Simulation summary

LiTb3Ir2 (P-3m1); r²SCAN; E_f: -0.73 eV/atom
Bi4O4TeS (Cmmm); r2SCAN+rVV10; E_f: -1.05 eV/atom
Gd4Ru7Ge6 (Im-3m); PBE+U; E_f: -0.54 eV/atom
GaSCl (Amm2); RPA@r2SCAN; E_f: -0.91 eV/atom
LiBaMnH6 (P-6m2); r²SCAN; E_f: -0.34 eV/atom
Ga3Al3P4As2 (Pmm2); r²SCAN; E_f: -0.60 eV/atom
TiAg5 (Cmmm); GGA-PBEsol; E_f: 0.08 eV/atom
Ca2GeSb2 (Cmc21); GGA-PBEsol; E_f: -0.66 eV/atom
Ca4Au5Si2 (P2/m); r²SCAN; E_f: -0.69 eV/atom
Tl2ZrS3 (P21/m); r2SCAN+rVV10; E_f: -1.18 eV/atom
Ba2MgThS5 (Cmc21); r2SCAN+rVV10; E_f: -2.24 eV/atom
AgAu4Sn (F-43m); SevenNet-l3i5 (machine-learned potential); E_f: 0.00 eV/atom
Sr5Nb5O17 (Pnnm); r²SCAN; E_f: -3.19 eV/atom
NaPd2Ge2 (I4/mmm); r²SCAN; E_f: -0.43 eV/atom
D024 ZrPd3 (P63/mmc); r²SCAN; E_f: -0.85 eV/atom; vs experimental value: formation enthalpy -338 kJ/mol
NbGaBr6 (R-3); PET-MAD-S 1.6 (machine-learned potential); E_f: -1.02 eV/atom